First-principles data

1. monoclinic CuV2 in #11: DFT (r2SCAN) V 3d partial density of states at the Fermi level per eV per V atom 0.75, Cu 3d partial density of states at the Fermi level per eV per Cu atom 0.12
2. 2H-MoS2, Se-Ta pair (Se_S–Ta_Mo): hybrid DFT (HSE06) (remark: shallow levels aren't counted) only stable defect charge -1 e
3. rhombohedral MnTeF2 in #166: r²SCAN+U+rVV10 formation energy -1.96 eV per atom
4. TiF in R-3m: r²SCAN+D3(BJ) mean density of states in a window of roughly ±0.2 eV centred on EF 0.325 states/eV per atom, average band velocity magnitude at EF 1.583 10⁵ m/s
5. CuAu-type InCuS2: DFT (r2SCAN) (remark: without LO-TO splitting) top zone-centre optical mode 306 cm^-1; vs experiment: InCuS2 (I-42d): highest zone-centre phonon = 328 cm⁻¹ (infrared spectroscopy)
6. MgICl in C2/m: r²SCAN+rVV10 5p-projected electron count per I site in the occupied bands 5.6, occupied I 5p band centre relative to the VBM -1.55 eV, 3p-projected electron count per Cl site in the occupied bands 5.7, occupied Cl 3p band centre relative to the VBM -3.33 eV
7. Ni2Pd4Co3In3 in P3m1: PET-OMat-S (machine-learned potential) elastic constant C11 198.3 GPa, elastic constant C12 136.1 GPa, elastic constant C13 98.32 GPa, elastic constant C33 194.2 GPa, elastic constant C44 12.86 GPa
8. orthorhombic Ba3Na4P4 in #71: r²SCAN+rVV10 hole effective mass along the b axis 0.35 m_0, mh* along a 0.76 m_0, mh* along c 3.1 m_0
9. Ca2Au6Zn9 in P6/mmm: DFT (r2SCAN) cell volume per atom 19.1 Å³ per atom
10. orthorhombic BiAuPd in #63: DFT (r2SCAN) plasma energy 4.80 eV, root-mean-square Fermi velocity 7.84 ×10⁵ m/s, ρ0 × λ 17.6 ×10⁻¹⁶ Ω m², minimum plasma frequency 4.54 eV, largest principal value of ωp 5.09 eV, product of resistivity and electron mean free path along the most favourable axis 16.9 ×10⁻¹⁶ Ω m²
11. trigonal FeLaPoO6 in #163: r²SCAN+U largest magnetic moment from the spin density integrated over an atomic sphere 4.02 Bohr magnetons
12. monoclinic Cd2AsCl2 in #14, As vacancy defect: r²SCAN+rVV10 with HSE06 band edges E(3-/-) - E_VBM 1.86 eV, E_CBM - E(3-/-) 0.05 eV
13. tetragonal Cu3LaSr2O6 in #123: hybrid DFT (HSE06) largest unsigned sphere-projected magnetic moment among copper sites 0.68 Bohr magnetons
14. orthorhombic Sc3As2 in #62: DFT (r2SCAN) mean net atomic charge of Sc from Bader analysis 1.36 e, mean net atomic charge of As from Bader analysis -2.03 e
15. CsTl2CeCl6 in P21/c: r²SCAN+U net magnetization 0.032 T
16. SrCu2GeSe4 in Ama2, Sr on Cu's site, in the growth that favours it most: r²SCAN with HSE06 band edges (remark: further charges may be stable) defect formation energy ΔHD,q (q = +1, EF = EV) 0.83 eV, defect formation energy ΔHD,q (q = -1, EF = EV) 4.02 eV
17. orthorhombic ZrSc3 in #44: DFT (r2SCAN) avg. Im ε_inter for λ from 800 to 2500 nm 30
18. rhombohedral MgCaS2 in #166, temperature: 300: Boltzmann equation in PET-MAD, on a structure that the potential relaxed and DFT didn't mean LTC at 300 K (phonon Boltzmann equation, machine-learned force field) 9.92 W/m-K, largest eigenvalue of the κl tensor at 300 K (MLIP + BTE) 11.19 W/m-K, κL along the lowest-κ direction at 300 K (MLIP, BTE) 9.28 W/m-K, lattice thermal conductivity anisotropy ratio κ_max/κ_min at 300 K (BTE, machine-learned potential) 1.21, average lattice thermal conductivity without isotope scattering at 300 K from the Boltzmann transport equation with a machine-learned interatomic potential 10.31 W/m-K, MLIP-BTE average phonon linewidth normalized by frequency at 300 K 1.32 %
19. Sc4Rh2PtGa in R-3m: DFT (r2SCAN) C11 199 GPa, C12 101 GPa, C13 94.5 GPa, C33 201 GPa, C44 47.3 GPa, C14 -8.1 GPa
20. monoclinic WIrSe5 in #4: r²SCAN+rVV10 volumetric mass density 8.71 g/cm³, E_compound − E_competing phases 121 meV atom⁻¹, cohesive energy Ec 4.55 eV per atom, density of states at the Fermi level 0.22 per eV per atom
21. rhombohedral SnIn2MgO6 in #146: DFT (r2SCAN) frequency of the strongest IR mode 458 cm^-1, integrated IR intensity (strongest peak) 2096 km/mol, total infrared absorption intensity 6660 km/mol, maximum polar LO phonon wavenumber 659 cm^-1
22. rhombohedral AgPt2Ca4 in #166: DFT (r2SCAN) unscreened Drude plasma energy 3.45 eV, minimum Drude plasma frequency over polarization directions 3.32 eV, energy of the lowest plasmon mode 10.69 eV, Q_LSP (−ε′/ε″) at 633 nm 0.37, absorptance averaged over the solar spectrum in the opaque limit 41 %, luminous transmittance of a 10 nm thick film 35 %
23. B2 AlRu, (110) in-plane biaxial strain of +1.6%: TASK mean density of states in a window of roughly ±0.2 eV centred on EF 0.726 states/eV per atom, average band velocity magnitude at EF 6.072 10⁵ m/s
24. tetragonal Al4Pt3IrSr2 in #115: PBEsol+SOC electron–phonon mass-enhancement parameter λ 0.34, Σλ_ν/λ for the three lowest phonon branches (ν = 1–3) 32 %, superconducting transition temperature 0.00 K, anisotropic Tc 0.00 K, renormalized Sommerfeld coefficient γ0(1 + λep) 15 mJ/(K² mol of formula units), density of states at the Fermi level for both spins 0.48 per eV per atom